Simulation summary

LaO₁₂Y₇ [C2/c, no. 15] by r2SCAN meta-GGA -> phonon cutoff frequency 614 cm⁻¹, highest LO phonon frequency at Γ 614 cm⁻¹, average phonon wavenumber 311 cm⁻¹, first-moment Debye temperature 596 K, width of the widest forbidden frequency range between phonon bands 24 cm⁻¹, zero-point energy 57.8 meV/atom
AgBO₂ [C2/m, no. 12] by HSE06 hybrid DFT -> calculated lowest direct bandgap 3.236 eV
IrSi₃/amorphous Al₂O₃ interface by r2SCAN meta-GGA (remark: a learned potential made the glass; this method failed a lab check: effective work function on HfO₂) -> metal gate effective work function 4.13 eV
Zr7N8 [P-1] by r2SCAN meta-GGA -> 4d-projected electron count per Zr site in the occupied bands 2.3, occupied Zr 4d band center relative to the Fermi level -4.27 eV, 2p-projected electron count per N site in the occupied bands 4.1, occupied N 2p band center relative to the Fermi level -4.53 eV
P₂S₃ [P2₁/c, no. 14] by r2SCAN+D3(BJ) -> density 2.324 g/cm^3, average nearest-neighbor distance 2.124 angstrom, a-axis lattice constant 4.379 angstrom, b lattice parameter 9.600 angstrom, c 11.56 angstrom, lattice angle β of the conventional cell 111.7 °
NbCr2 on AlN(0001) by r2SCAN meta-GGA -> areal energy density of the interface 2.67 J m⁻²
RbH2I [Pmmn] by r2SCAN+rVV10 -> ΔE_hull 28 meV/atom, cohesive energy (E_coh) 2.57 eV per atom, density 3.31 g/cm^3, DFT+SOC formation energy -0.822 eV per atom
V4Ni2P3, (010) film, about 10 Å thick ({10-10} on the underlying hexagonal axes), with Nb for the outermost V by DFT (PBEsol) -> density of electronic states g(E) within roughly 0.2 eV on either side of the Fermi level 0.783 states/eV per atom
Mn₂NbPd₈ [C2/m, no. 12] by r2SCAN meta-GGA -> nearest-neighbour Mn–Pd distance 2.68 angstrom, nearest-neighbour Nb–Pd distance 2.73 angstrom, minimum Pd–Pd interatomic distance 2.75 angstrom
B1 LaP by r2SCAN+rVV10 -> average phonon wavenumber 164 cm⁻¹, first-moment Debye temperature 315 K, width of the widest forbidden frequency range between phonon bands 0 cm⁻¹, zero-point energy 30.5 meV/atom, specific isochoric heat capacity cv at T = 298 K 0.277 J/(g K)
CdMg₂O₃ [Cmc2₁, no. 36] by HSE06 hybrid DFT -> calculated band-gap energy 2.74 eV
B₄Nb [P6₃/mmc, no. 194] by DFT (PBEsol) -> compression modulus 258 GPa
GeMg₂O₄ [Fddd, no. 70] by HSE06 hybrid DFT -> high-frequency dielectric constant 2.99, refraction index 1.73, birefringence Δn 0.072, sub-bandgap reflectance 0.071, electronic dipole polarizability 7.40 Å³ per formula unit [expt.: GeMg2O4 (Fd-3m): refractive index 1.769 (powder, at 589 nm, grain immersion in white light)]
MoSeTe [Cm, no. 8] by DFT (PBEsol) (remark: doubtful: it includes the strain energy of another functional's geometry) -> formation enthalpy -0.46 eV per atom
α-quartz GeO₂ [P3₁21, no. 152], F-for-O substitution next to an Al-for-Ge substitution by HSE06 hybrid DFT (remark: Al_Ge–F_O(-2) is lower with its parts further apart) -> metastable E(2-/-) - E_VBM 5.22 eV, metastable E_CBM - E(2-/-) 0.24 eV
BaCu₂GeS₄ [P3₁21, no. 152] by r2SCAN+rVV10 -> calculated band-gap energy 1.49 eV [expt.: band gap 2.49 eV (UV-vis diffuse reflectance)]
CMgSc₃ [Pm3̄m, no. 221] by r2SCAN meta-GGA -> real part of the dielectric constant at a wavelength of 633 nm 9.4, imaginary part of the relative permittivity at 633 nm 20
CaCl₆Na₂Sn [R3, no. 146] by B3LYP+SOC -> lowest zone-center optical phonon frequency (negative if imaginary) 71.20 cm⁻¹
Co₅Ga₂Y₂ [R3̄m, no. 166] by r2SCAN meta-GGA -> shear modulus G 55.6 GPa, Young's modulus E 145 GPa, Poisson's ratio σ 0.30, density 7.51 g/cm^3, modulus of hydrostatic compression 121 GPa, universal anisotropy index A^U 0.36
BiP [C2/m, no. 12] by r2SCAN+rVV10 -> shear modulus G 16.2 GPa, Young's modulus E 42.2 GPa, Poisson's ratio σ 0.30, density 7.10 g/cm^3, modulus of hydrostatic compression 32.0 GPa, universal anisotropy index A^U 6.5
C₁₃H₁₈O₆ [C2, no. 5] by r2SCAN+rVV10 shifted to the HSE06 gap -> direct absorption onset at α = 1 μm⁻¹ 4.67 eV, calculated energy difference ΔE (absorption onset minus band gap) 0.01 eV, direct absorption onset at α = 10 μm⁻¹ 5.02 eV, direct absorption coefficient at 589 nm 0.00 per μm, maximum theoretical PV efficiency for a 0.5-micrometer-thick absorber (direct absorption only) 0.0 %
ErMgSn [I4/mmm, no. 139] by r2SCAN meta-GGA -> real part of the dielectric constant at a wavelength of 633 nm 7.1, imaginary part of the relative permittivity at 633 nm 15
Ba3HfF10 [Cmcm], interstitial H, in the growth that favours it most by r2SCAN with HSE06 band edges -> formation energy at the VBM for charge state +1 -3.71 eV, formation energy at the VBM for charge state 0 3.06 eV, formation energy at the VBM for charge state -1 7.99 eV
CrCuO₂ [Cmcm, no. 63] by r2SCAN meta-GGA -> highest spin moment of any atom 2.555 μ_B [expt.: CrCuO2 (R-3m): ordered moment 2.8 μB (for Cr, give or take 0.2, the largest moment of an elliptical helix, at 5 K, by neutron diffraction, on a single crystal)]
SrCa3Ge4 [Cm] by PET-OMAD-S (machine-learned potential) -> lowest zone-center optical phonon frequency (negative if imaginary) 83.10 cm⁻¹
HfSe₄Sn [P2/m, no. 10] by r2SCAN+rVV10 -> layer thickness between outermost atomic planes 3.14 angstrom, layer-to-layer distance in the crystal 6.20 angstrom, shortest interlayer contact 3.74 angstrom
Ca₃In₂O₁₂Si₃ garnet, antisite In on the Ca sublattice by HSE06 hybrid DFT (remark: further charges may be stable) -> E(-/+) - E_VBM 4.34 eV, E_CBM - E(-/+) 1.33 eV
SrCuSn [P4/nmm] by HSE06 hybrid DFT -> second-order elastic constant C33 65.67 GPa, second-order elastic constant C44 21.75 GPa, ν_VRH 0.234, longitudinal wave velocity of the polycrystalline aggregate 3.743 km/s, transverse wave speed cT in a polycrystalline solid 2.204 km/s, ΘD (elastic) 244.4 K
LiAu3Sn4 [P63mc] by r2SCAN meta-GGA -> single-crystal elastic constant C11 100 GPa, single-crystal elastic constant C12 57.6 GPa, single-crystal elastic constant C13 53.7 GPa, single-crystal elastic constant C33 122 GPa, single-crystal elastic constant C44 21.2 GPa
O₅SiSnZn [P2₁/c, no. 14] by r2SCAN+rVV10 -> decomposition energy (negative if stable) 53 meV/atom
MgPbS₄SnZn [P2/m, no. 10], +1.2% uniaxial strain along [010] by DFT (PBEsol) -> strain energy 0.628 meV/atom, uniaxial normal stress (compression negative) 0.807 GPa
AgPd₉Ta₂ [P4/mmm, no. 123] by r2SCAN meta-GGA -> shear modulus G 84.3 GPa, Young's modulus E 221 GPa, Poisson's ratio σ 0.31, density 12.9 g/cm^3, modulus of hydrostatic compression 194 GPa, universal anisotropy index A^U 0.32